Calculated properties

With GW (G0W0 from PBEsol), we obtain for GaAlN2 (Pmn21) a computed lowest direct bandgap of 4.119 eV.
Calculations on trigonal SnO2 (P3121) (-0.5% biaxial strain in the (10-10) plane) with DFT (PBE) yield a c-axis length of 6.352 Å, a volumetric mass density of 4.543 g cm⁻³, a mean distance to the closest neighbouring atom of 1.967 Å, a minimum first-shell coordination distance d_min of O of 1.967 Å, a maximum first-shell bond length around oxygen of 1.976 Å and a lattice strain perpendicular to the (10-10) planes of 0.548 %. Measurements on unstrained SnO2 (rutile, P42/mnm) find a density of 6.85 g/cm³.
With r2SCAN, of the electrons alone, at long wavelengths, we obtain for orthorhombic K2AuBi (Cmcm) a birefringence of 0.837 and an index of refraction (n) of 2.845.
Calculations on rhombohedral LiLaTc2O6 (R-3) with DFT (r2SCAN) yield a heat of formation of -2.29 eV/atom.
With r2SCAN+rVV10, we obtain for YWO4Br (P-1) a magnetic moment of 0.00 μB/atom.
Calculations on a two-dimensional structure of trigonal ZrTe2 (P-3m1) (1 layer) with DFT-LDA yield a cleavage energy E_cl of 0.31 J/m^2.
Calculations on trigonal Cr2Ru2C (P-3m1) (no spin) with DFT (r2SCAN) yield a volumetric mass density of 9.47 g cm⁻³, a cohesive energy of 5.36 eV/atom and a DOS at the Fermi level of 0.75 per eV per atom.
Calculations on hexagonal Re2OsC (P-6m2) with DFT (r2SCAN) yield a bulk modulus B_0 of 423 GPa.
With DFT (PBE), we obtain for rhombohedral NbMoC2 (R-3m) a volumetric mass density of 8.17 g cm⁻³, an E_hull (compound itself excluded from the hull) of 156 meV/atom, a cohesive energy of 7.45 eV/atom and a DOS at the Fermi level of 0.50 per eV per atom.
With DFT (r2SCAN), we obtain for tetragonal HfTaTi2N4 (I-4m2) a bulk modulus B_0 of 302 GPa.
With r2SCAN+U+rVV10, we obtain for tetragonal Rb2LiFeCl6 (P4/mbm) a FM stabilisation energy against the most favourable competing order of -119 meV per magnetic atom.
Calculations on tetragonal CsCdCl3 (P4/mmm) with r2SCAN+rVV10 yield a heat of formation of -1.78 eV/atom. In experiments on CsCdCl3 (6-layer polytype, P63/mmc), the formation enthalpy is -873 kJ/mol (powder, 298.1 K, solution calorimetry).